Calculated properties

DFT-r2SCAN predicts that the (10-17) surface of KBa3CdAsS3 (R3m) has a surface energy of 0.4 J/m². rVV10 gives Au2RuBr6 (R-3) (remark: doubtful) a lowest optical phonon at the zone centre (negative if imaginary) of 27.30 cm⁻¹. r²SCAN+rVV10 gives Ca3Te2 (R-3m) an interband ε2 (3 eV) of 1.4 and an interband ε2 (5 eV) of 5.8. DFT-PBEsol predicts that CaCu6Ge2 (P4/mmm) has a volume of 14 Å³ per atom. r²SCAN+rVV10 gives RbAgHfSeS2 (P21/m) an electron mass (along b) of 0.31 m_e, an electron mass (at 10° from the normal to the bc plane) of 1.2 m_e and an electron mass (at 10° from c) of 3.8 m_e. DFT (LDA) predicts that RbCdCl2Br (P4/mmm) has a mean electron effective mass of 0.19 electron masses. DFT-r2SCAN predicts that LaPt2Au4 (I4/mmm) has a mean interband ε2 from 800 to 2500 nm of 37. DFT-PBEsol gives Sc3B4 (Immm) an elastic Debye temperature of 831.2 K. CCSD(T) embedded in RPA+ gives hydrogen diffusing interstitially in HfSiO4 (zircon-type, singly positive) (remark: this method missed its lab check) a migration barrier (along [0 0 1]) of 0.46 eV. PBEsol + SOC gives Ag3BiSe4 (I-42m) a plasma energy (a) of 2.5 eV and a plasma energy (c) of 2.1 eV. DFT-HSE06 predicts that AgPbSeF (P4/nmm) (+2% biaxial strain in (001), no Poisson relaxation) has a mean distance to the nearest neighbour of 2.690 Å, a shortest distance from F to its first shell of neighbours of 2.582 Å and a longest distance from F to its first shell of neighbours of 2.582 Å. DFT-r2SCAN gives Ca2PtZn3 (P63/mmc) a mean Bader charge (Ca) of 1.32 e, a mean Bader charge (Pt) of -1.65 e and a mean Bader charge (Zn) of -0.33 e. DFT-r2SCAN predicts that hexagonal close-packed Ni (shear strain of +0.75% between the [0001] and [1-100] directions) has a density of states within about 0.2 eV of the Fermi level of 1.513 states/eV per atom, a mean Fermi velocity of 2.730 10⁵ m/s, a spin polarisation near the Fermi level of -80.66 %, a largest spin moment on one atom of 0.721 μB, an energy relative to the unstrained cell of 0.104 meV/atom and a shear stress of 0.437 GPa. In the lab, unstrained Ni (Fm-3m) shows an ordered moment of 0.62 μB (for Ni, neutron scattering). vdW-DF3-opt2 gives Au8Zn2Ga (C2/m) (remark: doubtful: it includes the strain energy of another functional's geometry) a formation energy of -0.1 eV per atom. r²SCAN+rVV10 gives Pnma PtGe(101) on I4/mcm SrS2(112) a shortest distance across of 2.41 Å and an interface dipole of 1.39 eV. DFT-r2SCAN gives Ag2FeSnS4 (I-42m) an electron density of states mass of 1.2 m_e, an effective density of conduction states at 300 K of 3.3e+19 per cm³, a distance to the next conduction band of its spin of 0.14 eV, a hole mass of 3.4 m_e, a hole density of states mass of 6.2 m_e and an effective density of valence states at 300 K of 3.9e+20 per cm³. DFT-r2SCAN predicts that La2Au4ZnBi (P-3m1) has a plasma frequency of 3.36 eV, a rms Fermi velocity of 5.45 ×10⁵ m/s, a resistivity times mean free path of 26.3 ×10⁻¹⁶ Ω m², a lowest plasma frequency of 2.33 eV, a highest plasma frequency of 3.77 eV and a resistivity times mean free path along best axis of 21.1 ×10⁻¹⁶ Ω m². DFT-r2SCAN predicts that Li2PaWO6 (P-1) has a sizes of spin moments (with spin-orbit coupling, W) of 0.35 μB and a net spin moment (with spin-orbit coupling) of 0.94 μB per formula unit. DFT-r2SCAN predicts that TiPdP (P-62m) has a resistivity times mean free path along worst axis of 36.6 ×10⁻¹⁶ Ω m² and a spin polarisation of current of 19 %. DFT-r2SCAN gives a (100)-oriented surface of TiTa8 (I4/mmm) (film thickness 19.6 Å) a work function of 3.8 eV. DFT-r2SCAN predicts that a (010)-oriented surface of B31 RhGe has a work function of 4.6 eV. DFT-r2SCAN gives Mg14CoBi (P-6m2) a quadrupole coupling size (Bi) of 155 MHz and a highest NQR line (Bi) of 25.8 MHz. DFT-r2SCAN predicts that Nb4VW3 (Pmmn) has a sizes of spin moments (with spin-orbit coupling, V) of 0.62 μB. DFT-HSE06 predicts that NaYbO2 (R-3m) (remark: doubtful: two programs disagree under PBEsol; 4f levels left out) has a computed band gap of 5.9 eV. As measured, NaYbO2 (R-3m) has a band gap of 4.5 eV (optical absorption).